First-principles data

| compound | symmetry | system | method | elastic Debye temperature [K] | expt. |
|---|---|---|---|---|---|
| AgPN₂ | #122 | - | PBEsol | 544.1 | - |
| InGaN₂ | #160 | +3% [0001] uniaxial strain | PBEsol | 459.4 | - |
| CaAl₂C₂ | #164 | - | PBEsol | 848.5 | - |
| HfTi | #123 | - | PET-OMAD-S (machine-learned potential) | 208.9 | - |
| CsCl-type ScRu | - | - | r2SCAN | 362.1 | - |
| nickeline (nickel arsenide) | #194 | pressurized to 4 GPa | PBEsol | 369.3 | - |
| CuAu-ordered InGaP₂ | - | - | PBE | 346.3 | - |
| AlB2-type ScB2 | P6/mmm | - | PBEsol | 1119 | Debye temperature 790 K (AlB2 type, calorimetric, corrected value from low-temperature heat capacity) |
| hexagonal tantalum diboride | - | - | PBEsol | 659.8 | Debye temperature 452 K (calorimetric, low temperature, acoustic modes only convention, low-temperature heat capacity) |
| Ge₃Si | #115 | +3% [001] uniaxial strain | PBEsol | 394.4 | - |
| Ti₂CO | #166 | - | r2SCAN | 816.7 | - |
| Zr₃HfN₄ | #65 | - | PBEsol | 615.4 | - |
| Ga2Cu | P-3m1 | - | PBEsol | 285.8 | - |
| hexagonal close-packed magnesium metal | - | - | PBE | 383.7 | Debye temperature 330 K (hcp, 298 K, calorimetric) |
| WGeSi | #107 | - | PBEsol | 525.9 | - |
| Li8SeO3 | Pm-3m | - | PBEsol | 578.9 | - |
| Ca₂AsI | #166 | - | PET-OMAD-S (machine-learned potential) | 236.8 | - |
| AgCuGa | #156 | - | r2SCAN | 229.7 | - |
| IrCu | #123 | - | PBEsol | 318.1 | - |
| In₂PAs | #166 | - | r2SCAN+D4 | 282.2 | - |
| In₂ScN₃ | #164 | - | PBEsol | 561.3 | - |
| potassium dichloroiodate(I) | #166 | - | PBEsol | 113.2 | - |
| HfSiC₂ | #156 | - | rSCAN | 438.5 | - |
| gallium(III) nitride | - | - | PBEsol | 619.0 | Debye temperature 600 K (298 K) |
| In₄Ga₂ScAlN₈ | #5 | - | GFN1-xTB (tight binding) | 332.7 | - |
| Sc₃InGaN₅ | #160 | - | SevenNet-0 (machine-learned potential) | 514.3 | - |
| MgZnO₂ | #187 | - | PBEsol | 506.1 | - |
| B32 LiZn | - | - | r2SCAN | 364.5 | - |
| tetragonal CsAuI₃ perovskite | - | - | PBEsol | 98.15 | - |
| B2 cobalt aluminide | - | - | PBEsol | 638.4 | Debye temperature 630 K (calorimetric, adiabatic low-temperature calorimetry) |
| TaWTiRu | #216 | - | PBEsol | 332.1 | - |
| LiAuGe | P63/mmc | - | r2SCAN | 197.4 | - |